DFT results

With PBEsol+DMFT, we obtain for VMnIrNi (#47) (same cell size and shape as VMnIrRh) a calculated bandgap of 0.0 eV. With r2SCAN+SOC, we obtain for InGa3BBi5 (#160) (same cell size and shape as InGa3BSb5) a calculated bandgap of 0.0 eV. Calculations on Tl3FeI5 (#28) with r2SCAN+U+rVV10 yield a calculated bandgap of 1.3 eV. With HSE06 hybrid DFT, we obtain for β-manganese orthogermanate a calculated bandgap of 1.9 eV. With HSE06+D3, we obtain for SnS (P21/m) a calculated bandgap of 0.3 eV. Experiment gives SnS (Pnma) a band gap of 1.06 eV (single crystal, XPS and inverse photoemission). With r2SCAN meta-GGA, we obtain for Na2SeO4 (Cmcm) a calculated bandgap of 4.2 eV. With LDA (VWN), we obtain for ordered BeTe0.5S0.5 (#10) a calculated bandgap of 1.7 eV. Calculations on BeCd3SeTe3 (#38) (same cell size and shape as BeZn3SeTe3) with r2SCAN meta-GGA yield a calculated bandgap of 1.8 eV. Calculations on WAlO4 (#12) (under biaxial strain of +3% in the (100) plane) with DD-r2SCANH yield a calculated bandgap of 2.6 eV. Calculations on SnGe4Pb (#156) with DFT-LDA yield a calculated bandgap of 0.0 eV. Calculations on ZrRu6Si5 (#65) with HSE06 hybrid DFT yield a calculated bandgap of 0.0 eV. With HSE06 hybrid DFT, we obtain for Ca2AuBi (#225) (remark: without spin-orbit coupling) a calculated bandgap of 0.0 eV. With HSE06 hybrid DFT, we obtain for RbSc5Te4Se4 (#8) (under biaxial strain of +2.4% in the (001) plane) a calculated bandgap of 1.5 eV. With DFT-LDA, we obtain for Na2HgMnCl6 (#146) a calculated bandgap of 0.7 eV. Calculations on germanium tetrachloride (#14) with HSE06 hybrid DFT yield a calculated bandgap of 5.6 eV. With HSE06 hybrid DFT, we obtain for Sr2As3 (Pnna) a calculated bandgap of 0.0 eV.